Values from experiment

HfRu (Pm-3m, 2 atoms per cell, diffraction) | experimental | unit cell volume 34 Å³
Cr2O3 (R-3c, hexagonal axes, 30 atoms per cell) | experimental | unit cell volume 288 Å³
C4H8ON2 (Pnma, Z = 4, 100 K, diffraction) | experimental | unit cell volume 480 Å³
Pt8In2P (tetragonal, P4/mmm, 11 atoms per cell) | experimental | unit cell volume 172 Å³